Computed values

Ga₂AlNAs₂ (I4̄m2), -1% biaxial strain in the (001) plane
functional: DFT (PBEsol)
volume: 18.2 Å3/atom

CsMnF4 (Pbam)
functional: r2SCAN+U+rVV10
remark: the magnetic order is undecided
maximum local magnetic moment: 3.29 Bohr magnetons
net magnetization: 0.48 T
E(lowest non-FM order) − E(FM): 0.0 meV per magnetic atom
experiment: CsMnF4 (phase not stated): ordered moment 4.04 μB (powder, for Mn, neutron diffraction)

B₈P₇N (P3m1)
functional: DFT (PBEsol)
volume: 10.8 Å3/atom

ReGa₂ (P6₃/mmc)
functional: PET-OMat-S (machine-learned potential)
ΔEf: 0.30 eV atom⁻¹

CsHg₄P₃ (P4/mmm)
functional: HSE06 hybrid DFT
theoretical bandgap: 0.00 eV

Gd₂Pt₅S₈ (P4̄m2)
functional: r2SCAN meta-GGA
calculated density: 8.79 g/cm3
decomposition energy ΔEd (compound minus competing phases): 55 meV atom⁻¹
cohesive energy: 5.10 eV atom⁻¹

Li₂AgNbS₄ (P4̄2m)
functional: DFT (PBE)
conduction-band effective mass: 1.21 m_e

Li2MgCd (F-43m)
functional: r2SCAN meta-GGA
smallest eigenvalue of the plasma frequency tensor: 7.14 eV
solar-weighted absorptance of a planar surface: 22 %
plasmonic figure of merit −ε′/ε″ at 250 nm: 2.12
spectral reflectance at 250 nm: 70 %
T_vis (daylight, 10 nm thick film): 62 %
variation of reflectance R with polarisation at 250 nm: 0 points

ordered Cd₀.₅Mg₀.₅S (P3m1)
functional: r2SCAN+D3(BJ)
volume: 23.6 Å3/atom

CrB-type calcium monosilicide (Cmcm), +0.8% biaxial strain in the (001) plane
functional: PET-OMAD-S (machine-learned potential)
volume: 23.3 Å3/atom
experiment: unstrained CaSi (Cmcm): volume 24.22 Å³/atom (diffraction)

LiPbH3 (Pm-3m)
functional: HSE06 with spin-orbit coupling
HSE06 energy gap without minus with spin-orbit interaction: 0.09 eV

K₂MnPF (P4/nmm)
functional: r2SCAN meta-GGA
calculated density: 2.76 g/cm3
decomposition energy ΔEd (compound minus competing phases): 32 meV atom⁻¹
cohesive energy: 3.40 eV atom⁻¹

cubic diamond (carbon), at 8 GPa
functional: HSE06@PBE
theoretical bandgap: 5.34 eV
experiment: C (diamond, Fd-3m) at ambient pressure: band gap 5.4 eV (0 K)

LiCu2NiS4 (I-42m)
functional: r2SCAN meta-GGA
volume: 17.8 Å3/atom

Cs2SrCl4 (I4/mmm)
functional: r2SCAN+rVV10
calculated density: 3.06 g/cm3
decomposition energy ΔEd (compound minus competing phases): 41 meV atom⁻¹
cohesive energy: 3.82 eV atom⁻¹

Bi2MgI2 (P-3m1)
functional: r2SCAN+rVV10
ΔEf: -0.68 eV atom⁻¹